First-principles data

hexagonal SrTiSi₃O₉ in P6̄c2 was studied in r²SCAN (remark: signs depend on the cell's orientation), where its electrons' part of the Pockels coefficient (r22) equals -0.36 pm/V.

Within r²SCAN+U, monoclinic Na₂CoTeO₆ in Cc is found to have a mean electron mass of 15.00 electron masses.

Within PBEsol, Alᵢ (q = 0) in cubic MoAl₁₂ in Im3̄ (supercell of 52 atoms) (remark: doubtful) is found to have a density of states within about 0.4 eV of the Fermi level of 0.320 states/eV per atom.

Within r²SCAN, tetragonal Y₂Os₅P₂ in P4/mmm is found to have a shear modulus of 88 GPa and a Young's modulus of 231 GPa.

Within r²SCAN, Ti2Mn2RuIrSi2 in P-4m2 is found to have a unscreened plasma energy of free electrons of 2.50 eV, a least unscreened plasma energy over polarisations of 2.44 eV, a lowest plasmon of 20.75 eV, a sunlight absorbed by an opaque piece of 50 %, a daylight through a 10 nm film of 12 % and a width of hyperbolic range of 0.00 eV.

Within HSE06, without spin-orbit coupling, perovskite LaErO₃ (remark: 4f levels left out) is found to have a calculated band gap in the cell of 6.41 eV.

Tl (0001)/monolayer PtSe₂ was studied in r²SCAN+rVV10, where its unrelaxed work of separation equals 0.581 J/m², its spacing equals 2.91 Å, its work function of the contact equals 3.63 eV and its change of vacuum level on adding the sheet equals 1.02 eV.

Be2Ge2P3As in C2 was studied in PBEsol (remark: doubtful), where its mean electronic relative permittivity equals 11.33 and its long-wavelength refractive index (mean over directions) equals 3.366.

Within HSE06, a (110)-oriented surface of half-Heusler YPdBi (terminated by YPdBi over YPdBi, from the bulk band edges) is found to have a surface ionization energy of 3.6 eV.

Within r²SCAN, monoclinic Cu₂Ag₃ in C2/m is found to have an interband ε2 (0.5 eV) of 19, an interband ε2 (0.75 eV) of 7.4, an interband ε2 (1 eV) of 6.4, an interband ε2 (1.25 eV) of 3.7, an interband ε2 (1.5 eV) of 2.1 and an interband ε2 (2 eV) of 2.9.

PdGe7V16O48 in P-1 was studied in r²SCAN+U, where its largest atomic moment equals 0.77 μB, its magnetisation equals 0.00 T and its lead of parallel spins over the best other order equals -2 meV per magnetic atom.

Within r²SCAN with HSE06 band edges, vanadium substituting for Al in monoclinic Al₇BN₈ in Cm (4b lattice site, (x, y, z) = (0.34, 0.24, 0.17), growth limit where this defect forms most easily) is found to have a formation energy with Fermi level at valence band top (charge +2) of -3.45 eV, a formation energy with Fermi level at valence band top (charge 0) of 1.46 eV, a formation energy with Fermi level at valence band top (charge -1) of 5.69 eV, a formation energy with Fermi level at valence band top (charge -2) of 10.53 eV and a formation energy with Fermi level at valence band top (charge -3) of 15.93 eV.

Within HSE06, Hf_{Zr} (6-fold site) in monoclinic Zr₁₀FeSb₅ in C2 (site fraction 1/20) (remark: doubtful: it includes the strain energy of another functional's geometry) is found to have a substitution energy of 0.3 eV.

Within r²SCAN+rVV10, monoclinic C₅H₉Cl₂O₃V in C2/c is found to have a mean Bader basin volume (V) of 7.3 Å³, a mean Bader basin volume (H) of 6.4 Å³, a mean Bader basin volume (C) of 7.8 Å³, a mean Bader basin volume (O) of 14.2 Å³ and a mean Bader basin volume (Cl) of 28.9 Å³.

Within r²SCAN, monoclinic Mn₂Ag₂AsS₆ in C2 (remark: doubtful: the cells may differ in a second way, such as a distortion that only some of them made, so their differences needn't come from the stated change) is found to have a net moment of 0.6 μB per atom.

Within r²SCAN, tetragonal Dy₂InGe₂ in P4/mbm is found to have a shear modulus of 36.2 GPa, a Young's modulus of 93.8 GPa, a Poisson ratio of 0.29, a density of 8.63 g/cm³, a hydrostatic bulk modulus of 75.0 GPa and a universal anisotropy index of 0.81.

hexagonal Y₃NiIn₃Si₂ in P6̄2m was studied in r²SCAN, where its mean Bader basin volume (Y) equals 16.3 Å³, its mean Bader basin volume (Ni) equals 17.9 Å³, its mean Bader basin volume (In) equals 23.0 Å³ and its mean Bader basin volume (Si) equals 26.8 Å³.

Measurements on Na2PdC2 (P-3m1) find a smallest direct gap of 2.09 eV (powder, diffuse reflectance). Within HSE06, trigonal Na₂PdC₂ in P3̄m1 is found to have a calculated least direct gap of 1.72 eV.

monoclinic Na₂CuPd₂O₆ in C2/m was studied in r²SCAN, where its energy above hull equals 0.0 meV/atom, its cohesive energy equals 3.82 eV/atom and its density equals 5.38 g/cm³.

Within r²SCAN, La2Pt6AlGe in C2/m is found to have an interband ε2 (0.5 eV) of 67, an interband ε2 (0.75 eV) of 46, an interband ε2 (1 eV) of 35, an interband ε2 (1.25 eV) of 28, an interband ε2 (1.5 eV) of 25 and an interband ε2 (2 eV) of 25.

the interface between ErAu₂ and 6H-SiC (0001̄) was studied in r²SCAN, where its interface energy equals 1.85 J/m².

Within r²SCAN, wolframite NiWO₄ (remark: in its own antiferromagnetic order) is found to have a net moment of 0.0 μB per atom.

Within TASK, orthorhombic Ta₂Au₃ in Fmmm is found to have a calculated band gap of 0.0 eV.

Within TPSS, tetragonal WS₂O in P4/mmm is found to have a density of states within about 0.4 eV of the Fermi level of 0.302 states/eV per atom.